Measured properties

compound, source, cell volume
"EuF2 (Fm-3m, 12 atoms per cell, diffraction)", measured, "194.7 Å³, or 16.23 Å³ per atom"
"U2Fe3Ge (P63/mmc, 12 atoms per cell)", measured, "182.9 Å³, or 15.24 Å³ per atom"
"BaCe2ZnS5 (I4/mcm, 36 atoms per cell, diffraction)", measured, "854.6 Å³, or 23.74 Å³ per atom"
"MnH9C13NO5 (Imma, 116 atoms per cell, 173 K, diffraction)", measured, "1341 Å³, or 11.56 Å³ per atom"
"La (hexagonal, P63/mmc, 4 atoms per cell)", measured, "149.8 Å³, or 37.45 Å³ per atom"
"MgCo6P4 (P-6m2, Z = 1, diffraction)", measured, "127.9 Å³, or 11.62 Å³ per atom"
"K2BeF4 (Pnma, 28 atoms per cell, diffraction)", measured, "403.4 Å³, or 14.41 Å³ per atom"
"DyMnO3 (hexagonal, P63cm, Z = 6)", measured, "379 Å³, or 12.63 Å³ per atom"